Calculated properties

KFe2Se3 (Cmcm) by HSE12 => calculated VBM–CBM gap 0.00 eV
CsAuO2 (Cmcm) by DFT-r2SCAN => calculated VBM–CBM gap 2.00 eV
K4ZnBi2 (C2221) by DFT-HSE06 => calculated VBM–CBM gap 0.98 eV
Cr2Co2NiPt3 (Fmmm) by DFT-HSE06 (remark: doubtful: the cell isn't fully relaxed) => calculated VBM–CBM gap 0.00 eV
Ta3N2 (R-3c) by DFT-r2SCAN => calculated VBM–CBM gap 0.00 eV
Tl2InGaCl6 (R-3) by DFT-HSE06 => calculated VBM–CBM gap 3.00 eV
Sb4SiSe8 (F-43m) by DFT-HSE06 => calculated VBM–CBM gap 1.04 eV
Li4CrNbTe2O12 (P1) by DFT-r2SCAN => calculated VBM–CBM gap 1.26 eV
HgGa2Se2, slab cut parallel to the (010) plane, approximately 9 Å in thickness, {11-20}-oriented in the parent hexagonal frame, tellurium in place of the outermost selenium by TASK => calculated VBM–CBM gap 1.50 eV
Cr2CoRh (I4/mmm) by DFT-r2SCAN => calculated VBM–CBM gap 0.00 eV
C5H8N12O5 (P-1) by DFT-HSE06 => calculated VBM–CBM gap 3.91 eV
CuBSSe (Cc), (100) in-plane biaxial strain of +1.6%, no out-of-plane cell relaxation by DFT-HSE06 => calculated VBM–CBM gap 2.45 eV
Zn5CdO6 (R32) by OFR2 => calculated VBM–CBM gap 0.54 eV
antifluorite Mg2Si, biaxially strained by +2% in the (001) plane by DFT-HSE06 => calculated VBM–CBM gap 0.45 eV; vs measured: unstrained Mg2Si (antifluorite, Fm-3m): band gap = 0.77 eV (0 K, indirect)
Fr2KErCl6 (Fm-3m) by r2SCAN+rVV10 (remark: 4f levels left out) => calculated VBM–CBM gap 5.72 eV
Fe2MnPt2Ni (P4mm) by DFT-HSE06 (remark: not the ground state) => calculated VBM–CBM gap 0.00 eV
CsKAu2Se2 (Amm2) by DFT-HSE06 => calculated VBM–CBM gap 2.53 eV
RbBi(SeO4)2 (P-3) by DFT-HSE06 => calculated VBM–CBM gap 4.83 eV
PrScS3 (Pnma) by DFT-HSE06 (remark: 4f levels left out) => calculated VBM–CBM gap 2.87 eV
ScTe (P63/mmc), +2% biaxial strain in the (0001) plane by GAM => calculated VBM–CBM gap 0.00 eV
BaPd(SeO3)2 (C2/c) by DFT-HSE06 => calculated VBM–CBM gap 3.41 eV; vs measured: band gap = 2.15 eV (powder, diffuse reflectance absorption edge)
Bi2ZrSnS6 (Pmn21) by r2SCAN+rVV10 => calculated VBM–CBM gap 1.11 eV
Sr6C32F7 (R3) by DFT-r2SCAN => calculated VBM–CBM gap 0.00 eV
ZnCN2 (R-3m) by mBEEF => calculated VBM–CBM gap 2.73 eV; vs measured: ZnCN2 (I-42d): band gap = 4.32 eV (indirect gap)